In experiments on ZnSe (F-43m), the band gap is 2.71 eV (direct). When zinc(II) selenide (ZnSe) is calculated with GW (G₀W₀@PBE), the calculated band gap is 2.4 eV. When nickel monoantimonide (NiSb) (P6$_3$/mmc) (using the NiAs cell parameters) is calculated with GGA-PBE, the calculated band gap is 0.0 eV. We ran HSE on a free-standing 2D crystal of chromium(III) iodide (CrI$_3$) and found that its calculated band gap is 2.0 eV. We ran GGA-PBEsol on antifluorite Li2S (Fm-3m) (+2.4% biaxial strain in the (111) plane, other dimensions held) and found that its calculated band gap is 3.2 eV. In experiments on PbI2 (P-3m1), the band gap is 2.4 eV. When lead diiodide (PbI$_2$) (Pnma) is calculated with HSE, the calculated band gap is 3.0 eV. Experiment gives TiN (Fm-3m) a band gap of 0 eV (rock-salt (B1), a metal, no gap). When titanium mononitride (TiN) is calculated with LAK, the calculated band gap is 0.0 eV. In the lab, FeSi (P213) shows a band gap of 0.05 eV (B20 (ε)). We ran GW (G₀W₀@PBE) on ε-iron monosilicide (P2$_1$3) (remark: doubtful: the step to a band edge, which was taken from another method's bands, may not hold here) and found that its calculated band gap is 0.2 eV. When potassium lithium molybdate (KLiMoO$_4$) (P6$_3$) is calculated with an optimally tuned hybrid with spin-orbit coupling, the calculated band gap is 7.7 eV. When mercurous sulphate (Hg$_2$SO$_4$) (P2/c) is calculated with G0W0 with spin-orbit coupling, the calculated band gap is 4.0 eV. Experimentally, unstrained MgO (magnesia, Fm-3m) has a band gap of 7.8 eV. When magnesia (MgO) (ε$_{biax}$ = -1% in the (110) plane) is calculated with GW (G₀W₀@PBEsol), the calculated band gap is 7.4 eV. In the lab, unstrained TiO2 (anatase, I41/amd) shows a band gap of 3.2 eV. When anatase titania (under uniaxial strain of -2% in the [110] direction) is calculated with HSEsol, the calculated band gap is 3.6 eV. When Ba$_2$CaTi$_3$O$_9$ (Pmm2) is calculated with LDA, the calculated band gap is 1.9 eV. Measurements on CuGaTe2 (I-42d) find a band gap of 1.24 eV (at about 300 K). When chalcopyrite copper gallium ditelluride is calculated with PBE0, the calculated band gap is 1.7 eV. In experiments on LiF (Fm-3m), the band gap is 14.2 eV (bulk). We ran GW (G₀W₀@PBEsol) on lithium fluoride (LiF) and found that its calculated band gap is 13.5 eV. When KVMoO$_6$ (P2$_1$) is calculated with HSE, the calculated band gap is 3.8 eV. We ran HSE on K2NbO3F (I4mm) and found that its calculated band gap is 3.1 eV.